Simulation summary

compound; space group; system; experiment; functional; cell volume per atom [Å³ per atom]
indium(I) bromide; Cmcm; -; volume = 32.67 Å³/atom (diffraction); GGA-PBEsol; 30.3
GaCs2F5; P4/mmm; -; -; r²SCAN; 21.6
Fe4LiNaO6; P-3m1; -; -; GGA-PBE; 10.1
monoclinic NiDyO3; -; -; -; r2SCAN+U; 10.6
WNb2CN2; P3m1; -; -; GGA-PBE; 10.8
Ga5Co2Mn; P4_2/m; -; -; r²SCAN; 15.1
Ni2FeSe4; C2/m; -; -; r²SCAN; 17.9
RbNiBr3; Pm-3m; -; RbNiBr3 (P63/mmc): volume = 28.40 Å³/atom (diffraction); r²SCAN; 27.2
ZnPt2Pd3Se; Pmm2; -; -; GGA-PBEsol; 15.4
Al3InCa2P4; P3m1; -; -; r²SCAN; 22.1
RhVO4; Cmcm; -; -; r²SCAN; 12.0
PuCrH9; P-6m2; -; -; r²SCAN; 6.9
V3Ta; Fm-3m; -; -; PET-OMAD-S (machine-learned potential); 14.1
antifluorite lithium sulphide; Fm-3m; -; volume = 15.62 Å³/atom (diffraction); PBE+D3(BJ); 14.7
Al2PAs; P-4m2; +3% biaxial strain in the (001) plane; -; GGA-PBEsol; 22.2
PbKIF4; I4mm; -; -; r²SCAN; 20.6